DFT results

When In2GaN3 [P-3m1] (+3% biaxial strain in the (0001) plane, other dimensions held) is calculated with PBEsol, the lowest q = 0 optical phonon frequency ν_opt (minus sign if imaginary) is -54.39 cm⁻¹. We ran PBEsol on KLaS2 [R-3m] (under 3 GPa) and found that its lowest q = 0 optical phonon frequency ν_opt (minus sign if imaginary) is 113.7 cm⁻¹, its orientation-averaged phonon thermal conductivity at room temperature is 5.780 W/(m K), its in-plane (⊥ c) lattice thermal conductivity at room temperature is 6.791 W/(m K), its c-axis component of the lattice thermal conductivity tensor at room temperature is 3.758 W/(m K) and its mean phonon thermal conductivity κph at room temperature, excluding phonon-isotope scattering is 5.815 W/(m K). We ran EAM (force field) on hcp Ag [P6_3/mmc] (uniaxially strained by +3% along [1-100], zero transverse strain) and found that its lowest q = 0 optical phonon frequency ν_opt (minus sign if imaginary) is 73.91 cm⁻¹. We ran PBEsol on NiRu [P4/mmm] and found that its lowest q = 0 optical phonon frequency ν_opt (minus sign if imaginary) is 186.9 cm⁻¹, its phonon-limited basal-plane resistivity at room temperature is 10.11 μΩ-cm, its phonon contribution to the c-axis resistivity at room temperature is 11.55 μΩ-cm, its dimensionless electron–phonon coupling λel-ph is 0.504 and its 300 K electron mean free path is 4.542 nm. We ran PET-OMat-S (machine-learned potential) on HfPtRuSi2 [I-4m2] and found that its lowest q = 0 optical phonon frequency ν_opt (minus sign if imaginary) is 66.72 cm⁻¹. When B2Mg [P6/mmm] (using the LuB2 cell parameters) is calculated with PBEsol, the lowest q = 0 optical phonon frequency ν_opt (minus sign if imaginary) is 272.7 cm⁻¹. When CdHgSeTe [P3m1] is calculated with PBE, the lowest q = 0 optical phonon frequency ν_opt (minus sign if imaginary) is 22.91 cm⁻¹. When HfTi2C3 [I4/mmm] is calculated with SevenNet-l3i5 (machine-learned potential), the lowest q = 0 optical phonon frequency ν_opt (minus sign if imaginary) is 165.0 cm⁻¹. When hcp Lu (under biaxial strain of +3% in the (0001) plane) is calculated with r2SCAN, the lowest q = 0 optical phonon frequency ν_opt (minus sign if imaginary) is 70.59 cm⁻¹, the phonon-limited basal-plane resistivity at room temperature is 64.30 μΩ-cm, the phonon contribution to the c-axis resistivity at room temperature is 29.05 μΩ-cm, the dimensionless electron–phonon coupling λel-ph is 0.558 and the 300 K electron mean free path is 2.631 nm. Experimentally, unstrained Lu (P63/mmc) has a resistivity of 76.6 μΩ cm (in the basal plane, 295 K, handbook value), a resistivity of 34.7 μΩ cm (single crystal, along c, 298 K) and an electron–phonon coupling constant of 0.31. When B2NP [P3m1] is calculated with PBEsol, the lowest q = 0 optical phonon frequency ν_opt (minus sign if imaginary) is 266.3 cm⁻¹. When GeN2Zn [R-3m] is calculated with PBEsol, the lowest q = 0 optical phonon frequency ν_opt (minus sign if imaginary) is 92.23 cm⁻¹. When O3-NaScO2 [R-3m] (at 8 GPa) is calculated with PBEsol (remark: doubtful), the lowest q = 0 optical phonon frequency ν_opt (minus sign if imaginary) is 208.2 cm⁻¹, the orientation-averaged phonon thermal conductivity at room temperature is 17.98 W/(m K), the in-plane (⊥ c) lattice thermal conductivity at room temperature is 22.09 W/(m K), the c-axis component of the lattice thermal conductivity tensor at room temperature is 9.746 W/(m K) and the mean phonon thermal conductivity κph at room temperature, excluding phonon-isotope scattering is 17.99 W/(m K). We ran PBEsol on Al2NiRh [P4/mmm] and found that its lowest q = 0 optical phonon frequency ν_opt (minus sign if imaginary) is 154.2 cm⁻¹, its phonon-limited basal-plane resistivity at room temperature is 9.256 μΩ-cm, its phonon contribution to the c-axis resistivity at room temperature is 11.39 μΩ-cm, its dimensionless electron–phonon coupling λel-ph is 0.266 and its 300 K electron mean free path is 17.84 nm. We ran PBEsol on N3Rb [P4/mmm] (under 4 GPa) and found that its lowest q = 0 optical phonon frequency ν_opt (minus sign if imaginary) is 132.7 cm⁻¹. When fluorite-type CoSi2 [Fm-3m] (+0.75% uniaxial strain along [001]) is calculated with PBEsol, the lowest q = 0 optical phonon frequency ν_opt (minus sign if imaginary) is 331.9 cm⁻¹, the phonon-limited basal-plane resistivity at room temperature is 9.234 μΩ-cm, the phonon contribution to the c-axis resistivity at room temperature is 9.011 μΩ-cm, the dimensionless electron–phonon coupling λel-ph is 0.379 and the 300 K electron mean free path is 10.74 nm. Experiment gives unstrained CoSi2 (Fm-3m) a resistivity of 15 μΩ cm (single crystal, 298 K, high residual resistivity from defects). Experiment gives unstrained CoSi2 (fluorite, Fm-3m) a resistivity of 15 μΩ cm (298 K, approximate). When CIr2S [P6_3/mmc] is calculated with PET-OMat-S (machine-learned potential), the lowest q = 0 optical phonon frequency ν_opt (minus sign if imaginary) is -100.4 cm⁻¹.